Simulation summary

CeFe2P2 [#139] by r²SCAN -> spectral reflectance R(λ) at 450 nm 43 %, spectral reflectance R(λ) at 550 nm 51 %, spectral reflectance R(λ) at 633 nm 54 %, spectral reflectance R(λ) at 650 nm 54 %
β-GaS [P63/mmc], +3.6% shear strain between [1-100] and [0001] by GW (G0W0@HSE06) -> theoretical smallest direct gap 3.427 eV; vs experiment: unstrained GaS (P63/mmc): smallest direct gap 2.79 eV (powder, diffuse reflectance)
CuGa2PSe2 [#119], same cell size and shape as CuIn2PSe2 by HISS -> theoretical band gap Eg 0.97 eV
Bi2SnSe5 [#1] by r2SCAN+D3(BJ) -> low-frequency dielectric constant 14.9
Mg6Ga5Bi [#65] by r²SCAN -> unscreened free-electron (Drude) plasma energy 8.26 eV, lowest unscreened intraband plasma energy over electric-field directions 7.27 eV, first (lowest) plasmon energy 13.05 eV, LSPR quality factor −ε′/ε″ (λ = 633 nm) 0.81, solar energy absorption of an opaque layer 19 %, daylight transmission at 10 nm thickness 18 %
Cu2ZnSiTeSe3 [#8], n-type conduction by HSE06 + spin-orbit coupling -> thermoelectric power (TEP) at 900 K with doping of 1e+18 per cubic centimetre -492 μV K⁻¹, thermoelectric power (TEP) at 900 K with doping of 1e+19 per cubic centimetre -302 μV K⁻¹, thermoelectric power (TEP) at 900 K with doping of 1e+20 per cubic centimetre -148 μV K⁻¹
ytterbium dibromide [#61], at T = 300 K by r2SCAN+rVV10 -> single-grain lattice thermal conductivity κl (a axis, 100 nm grain) 0.92 W/(m K), κL along b in a single 100 nm grain 0.55 W/(m K), intragrain lattice thermal conductivity along c for a grain size of 100 nm 0.86 W/(m K)
La3RhO6 [#148] by r²SCAN -> G-modulus 45.2 GPa, Young modulus 121 GPa, Poisson's ratio (μ) 0.34, theoretical density 6.60 g/cm^3, modulus of hydrostatic compression 120 GPa, AU 0.41
Ni2In3 [#164], under uniaxial strain of +0.75% in the [11-20] direction by SevenNet-0 (machine-learned potential) -> E_strained − E_unstrained 0.163 meV per atom, tension-positive uniaxial stress 0.394 GPa
layered antiperovskite Na4OI2 (001) covered by cubic CaF2 (111) by r2SCAN+rVV10 with HSE06 band edges -> valence band offset of the film with respect to the substrate -4.86 eV, conduction band offset of the film with respect to the substrate 0.91 eV
ZrMoGe (0 0 1) surface [#62], 12.4 Å slab by HSE06 -> theoretical band gap Eg 0.00 eV
magnesium molybdate [#2] by DD-r2SCANH with spin-orbit coupling -> theoretical band gap Eg 8.17 eV; vs experiment: MgMoO4 (C2/m): optical gap 4.97 eV (the energy at which the edge's Urbach tails converge, from 100 to 500 K, by optical absorption, on a single crystal)
Zr3Cu4Sn4 [#71] by r²SCAN -> lightness (L*) 78, redness (a*) -3, b* (CIELAB color) 1, chroma C* 3
MgPtGa2 [#63] by r²SCAN (remark: metallic, and in good metals electrons carry most of the heat) -> K/G 3.37, longitudinal elastic wave velocity (vl) 4.11 km s⁻¹, transverse acoustic velocity 1.89 km s⁻¹, average elastic wave velocity vm 2.13 km s⁻¹, Debye temperature (ΘD) 247 K, minimum lattice thermal conductivity 0.66 W/(m K)
CaRuF6 [#148] by r²SCAN -> effective DOS Nv (T = 300 K) 5.8e+20 cm⁻³, energy separation between the spin-up and spin-down valence-band maxima 0.73 eV
Ir2AgZn9 [#123], Zn-site Al (site 1 of 4), substitution level 1/36 by r²SCAN -> substitutional energy 0.09 eV